Computed values

HfO2 (Pca21), F on O's site next to La on Hf's site by HSE06 (remark: the host may rearrange around F_O–La_Hf(+2); the host may rearrange around La_Hf(+1)) → binding energy (positive if they attract) (F_O(+1) + La_Hf(+1) → F_O–La_Hf(+2)) 0.10 eV
MoRuIrSi3 (Pmm2) by HISS → volume 15.5 Å³/atom
CaMn<sub>2</sub>O<sub>4</sub> (Pbcm) by PBE+U (remark: in its own antiferromagnetic order) → magnetic moment 0.00 μB/atom
Ni2O3 (R-3) by r2SCANh → volume 8.9 Å³/atom
La<sub>3</sub>Pt<sub>8</sub>Zn (R3m) by r2SCAN → unscreened plasma energy of free electrons 3.15 eV, least unscreened plasma energy over polarisations 3.01 eV, lowest plasmon 11.69 eV, sunlight absorbed by an opaque piece 44 %, daylight through a 10 nm film 21 %, width of hyperbolic range 0.00 eV
La<sub>2</sub>Ag<sub>3</sub>AuZn<sub>4</sub> (P-4m2) by r2SCAN → unscreened plasma energy of free electrons 4.13 eV, least unscreened plasma energy over polarisations 3.31 eV, lowest plasmon 11.03 eV, plasmonic quality −ε1/ε2 at 633 nm 0.71, sunlight absorbed by an opaque piece 29 %, daylight through a 10 nm film 32 %
gurimite (Ba<sub>3</sub>V<sub>2</sub>O<sub>8</sub>), (0001) in-plane biaxial strain of -1% by PBEsol → lowest optical phonon at the zone centre (negative if imaginary) 35.60 cm⁻¹, mean electronic relative permittivity 4.062, long-wavelength refractive index (mean over directions) 2.015, birefringence (extraordinary less ordinary index) 0.011
zinc-blende ZnS (F-43m), Cl<sub>S</sub>-Cl<sub>S</sub> complex by r2SCAN (remark: the host may rearrange around Cl_S–Cl_S(0)) → transition level above valence band (+2/0) 2.14 eV
Mn2ZrS4 (P4122) by r2SCAN → magnetic moment 0.00 μB/atom
C<sub>11</sub>H<sub>15</sub>ClN<sub>2</sub>O<sub>3</sub>S (P-1) by r2SCAN+rVV10 → mean Bader charge (C) 0.16 e, mean Bader charge (H) 0.15 e, mean Bader charge (O) -1.35 e, mean Bader charge (N) -1.42 e, mean Bader charge (S) 3.22 e, mean Bader charge (Cl) -0.32 e
NaZnP (P4/nmm), point defect V<sub>P</sub> by DD-RSH-CAM (remark: further charges may be stable) → transition level above valence band (+2/+1) 0.07 eV, transition level below conduction band (+2/+1) 2.09 eV, transition level above valence band (+1/0) 1.45 eV, transition level below conduction band (+1/0) 0.70 eV, transition level above valence band (0/-1) 1.59 eV, transition level below conduction band (0/-1) 0.56 eV
Mg<sub>2</sub>SnGeN<sub>4</sub> (Pmn2<sub>1</sub>) by r2SCAN → hole mass (along a) 0.70 m_e, hole mass (along c) 5.0 m_e, hole mass (along b) 16 m_e
CrIr<sub>3</sub> (Pm-3m), +1% uniaxial deformation along [111] by SCAN → magnetic moment 0.36 μB/atom
Ba<sub>7</sub>Al<sub>4</sub>Si<sub>9</sub> (Fmm2) by r2SCAN → nearest neighbours (Al–Si) 2.45 Å, nearest neighbours (Si–Si) 2.45 Å, nearest neighbours (Ba–Si) 3.36 Å
MgInAlO<sub>4</sub> (P2/m), wavelength: 213, thickness: 1000, diameter: 30, bias: 2, gap: HSE06, bands: semilocal by HSE06, with r2SCAN's spin-orbit correction → computed band gap in the photodiode 4.37 eV
Cs<sub>2</sub>O (P-3m1) by HSE06 → computed least direct gap 2.79 eV, computed band gap with spin-orbit coupling 2.15 eV [lab value: Cs2O (R-3m): smallest direct gap = 2.2 eV (powder, 4.2 K, optical absorption), band gap = 2.0 eV]
La<sub>2</sub>Te<sub>2</sub>S (Cmc2<sub>1</sub>), holes by r2SCAN + SOC → Seebeck coefficient at 900 K (doping 1e+18 per cm³) 730 μV/K, Seebeck coefficient at 900 K (doping 1e+19 per cm³) 536 μV/K, Seebeck coefficient at 900 K (doping 1e+20 per cm³) 340 μV/K, Seebeck coefficient at 900 K (doping 1e+21 per cm³) 158 μV/K
Ra<sub>2</sub>ZnSeO<sub>6</sub> (Fm-3m) by LDA → formation energy -1.97 eV/atom
Ba<sub>2</sub>Cu<sub>3</sub>Si<sub>5</sub> (Ibam) by r2SCAN → interband ε2 (3 eV) 15, interband ε2 (5 eV) 8.3
Sr<sub>3</sub>AlWN<sub>5</sub> (P-1) by r2SCAN → computed least direct gap 2.18 eV
NiGa<sub>2</sub>Se<sub>4</sub> (P-3m1) by r2SCAN+rVV10 → field gradient Vzz (Ni) 1.47 ×10²¹ V/m², field gradient's asymmetry (Ni) 0.16, quadrupole coupling size (Ni) 5.77 MHz, highest NQR line (Ni) 2.90 MHz, field gradient Vzz (Ga) -5.95 ×10²¹ V/m², field gradient's asymmetry (Ga) 0.03
spinel Ag<sub>2</sub>MoO<sub>4</sub> by B3LYP → computed band gap 3.94 eV [lab value: optical gap = 3.38 eV (the highest of five samples, the lowest being 3.30 eV, at an unstated temperature, by diffuse reflectance, on a powder)]
ZnAlCrO<sub>4</sub> (Imma) by r2SCAN+U → highest mode slope 4.6 cm-1/GPa, highest mode Gruneisen parameter 1.28, least Gruneisen parameter of modes from 50 cm-1 -0.03, bulk modulus 205 GPa
BaAg<sub>4</sub>F<sub>12</sub> (Im-3m) by r2SCAN → formation energy -1.77 eV/atom